r²SCAN + spin-orbit coupling gives orthorhombic CrNiPt3 intermetallic [Cmcm, orthorhombic] an orbital moment of Cr for a-axis magnetisation of 0.097 μ_B and a Cr orbital moment for magnetization along the c axis of 0.089 μ_B.
r2SCAN gives hexagonal Y3RhPd2In3 intermetallic [P-62m, hexagonal] an electric field gradient Vzz at Rh of 4.87 ×10²¹ V/m², a (Vxx − Vyy)/Vzz at the Rh site of 0.00, an electric field gradient Vzz at Pd of 13.2 ×10²¹ V/m², a (Vxx − Vyy)/Vzz at the Pd site of 0.00, a magnitude of e²qQ/h at the Pd site of 210 MHz and a highest-frequency Pd NQR line of 63.1 MHz.
r2SCAN gives rhombohedral strontium palladium aluminum arsenide Sr2Pd6AlAs [R-3m, rhombohedral] a perceptual lightness L* of 76, an a* of -1, a yellowness (b*) of 1 and a CIELAB chroma C* of 2.
r2SCAN gives SrAgSn2 [Cmcm] a real part ε1 of the complex permittivity for 633 nm light of 3.2 and an imaginary part of the dielectric function at 633 nm of 18.
r²SCAN+rVV10 predicts that fcc Cu (100)/orthorhombic PdS2 (001) (remark: this method failed a lab check: work of separation) has a W_sep of 1.30 J/m².
r²SCAN+rVV10 gives monoclinic InTeBr [P2_1/c, monoclinic] an electric field gradient Vzz at In of -5.48 ×10²¹ V/m², a (Vxx − Vyy)/Vzz at the In site of 0.44, a magnitude of e²qQ/h at the In site of 102 MHz, a highest-frequency In NQR line of 16.8 MHz, an electric field gradient Vzz at Te of -17.1 ×10²¹ V/m² and a (Vxx − Vyy)/Vzz at the Te site of 0.54.
r2SCAN predicts that orthorhombic SbP3O9 [C222_1, orthorhombic] has a n(Sb 5s) per atom summed over filled states of 1.8, an occupied Sb 5s band centre relative to the VBM of -5.15 eV, a n(Sb 5p) per atom summed over filled states of 1.2, an occupied Sb 5p band centre relative to the VBM of -4.85 eV, a n(P 3p) per atom summed over filled states of 1.1 and an occupied P 3p band centre relative to the VBM of -6.12 eV.
HSE06 predicts that cubic lithium copper titanium selenide LiCu3TiSe4 [P-43m, cubic] has a calculated energy gap of 2.2 eV. As measured, it has a band gap of 1.86 eV (powder, diffuse reflectance).
r²SCAN with HSE06 band edges gives a sulfur interstitial in cubic In2ZnS4 (remark: further charges may be stable) a zero-phonon line for electron capture in charge state +2 of 1.49 eV and a classical ΔEb for nonradiative electron capture at charge +2 of 0.00 eV.
HSE06 gives trigonal Co2In3 intermetallic [P-3m1, trigonal] a mean density of states in a window of roughly ±0.4 eV centred on EF of 0.365 states/eV per atom, a DOS spin polarization near EF of -39.38 % and a largest single-site spin moment (m_max) of 1.789 μ_B.
r2SCAN gives orthorhombic BeSiN2 [Pna2_1, orthorhombic] ((001) in-plane biaxial strain of +0.75%) an atomic volume of 8 Å³ per atom. Experimentally, unstrained BeSiN2 (Pna21) has a volume of 8.36 Å³/atom (diffraction).
r²SCAN with HSE06 band edges gives an oxygen vacancy in rhombohedral zinc aluminum oxide ZnAl10O16 [R3m, rhombohedral] (9b (0.19, 0.81, 0.02)) (remark: further charges may be stable) a zero-phonon line for electron capture in charge state +2 of 3.37 eV, a structural relaxation energy after a defect of charge +2 captures an electron of 1.54 eV, an average phonon energy ⟨ħω⟩ for electron trapping at a defect of charge +2 of 56 meV, a lower bound on the Huang–Rhys factor S for electron capture in charge state +2 of 27.4, a classical ΔEb for nonradiative electron capture at charge +2 of 0.54 eV and a luminescence peak if a centre of charge +2 captures an electron radiatively of 1.83 eV.
r²SCAN+U predicts that the (10-2) surface of MgFe(CO3)2 [P-1] (ending in 2 O over MgFeC2O2) has a surface energy γ of 0.6 J/m².
PBEsol gives orthorhombic cesium aluminum telluride CsAlTe2 [Immm, orthorhombic] (under an applied pressure of 2 GPa) an atomic volume of 35 Å³ per atom.
r²SCAN+rVV10 with HSE06 band edges gives P6/mmm MgB2(10-10) on C2/c Y2SiO5(20-1) (remark: this method failed a lab check: a barrier's change between two metals on one substrate) an n-type Schottky barrier of 1.79 eV and a p-type Schottky barrier of 4.77 eV.
r2SCAN gives tetragonal La4Ge2Te [I-42d, tetragonal] an electric field gradient Vzz at La of -6.71 ×10²¹ V/m², a (Vxx − Vyy)/Vzz at the La site of 0.42, a magnitude of e²qQ/h at the La site of 33.4 MHz, a highest-frequency La NQR line of 7.04 MHz, an electric field gradient Vzz at Ge of -5.10 ×10²¹ V/m² and a (Vxx − Vyy)/Vzz at the Ge site of 0.60.
r²SCAN+rVV10 predicts that monoclinic In2Ag2Te3S [C2, monoclinic] has a K/μ of 3.27, a vl of 3.30 km/s, a shear wave velocity of 1.54 km/s, a vm of 1.73 km/s, a Debye temperature of 164 K and a minimal lattice thermal conductivity (k_min) of 0.36 W/m-K.
r²SCAN+rVV10 gives monoclinic AgO2F [P2_1, monoclinic] a K/μ of 2.74, a vl of 3.20 km/s, a shear wave velocity of 1.59 km/s, a vm of 1.78 km/s, a Debye temperature of 223 K and a minimal lattice thermal conductivity (k_min) of 0.63 W/m-K.
LDA gives tetragonal rhodium aluminum boride Rh2AlB2 [I4/mmm, tetragonal] a formation energy of -0.5 eV per atom.
r2SCAN gives monoclinic PdSO4 [C2/c, monoclinic] (T = 600 K) a median phonon MFP for thermal transport of 19 nm, a median group velocity vg of the heat carriers of 2.7 km/s and a median lifetime of heat-carrying phonons of 6.6 ps.
r²SCAN+U+rVV10 shifted to the HSE06 gap predicts that triclinic thallium manganese iron chloride TlMnFeCl5 [P-1, triclinic] has a n(0) of 1.90, an optical dielectric constant of 3.60, a 589 nm refractive index of 1.94, an optical anisotropy Δn in the long-wavelength limit of 0.013, a double refraction for 589 nm light of 0.015 and an Abbe no. of 28.
r2SCAN predicts that tetragonal Ag3GeS4 [I-42m, tetragonal] has a perceptual lightness L* of 46, an a* of -7, a yellowness (b*) of -10 and a CIELAB chroma C* of 12.
r²SCAN+D3(BJ)-ATM gives monoclinic ScYGe2O7 [C2, monoclinic] an atomic volume of 13 Å³ per atom.
r2SCAN predicts that orthorhombic NdHfAl2 intermetallic [Pbcm, orthorhombic] (remark: 4f moments left out; the magnetic order is undecided) has a highest magnetic moment on any atom of 0.11 μ_B, a volume magnetization μ0M of 0.04 T and a modulus of the electron spin polarization P(EF) of 20 %.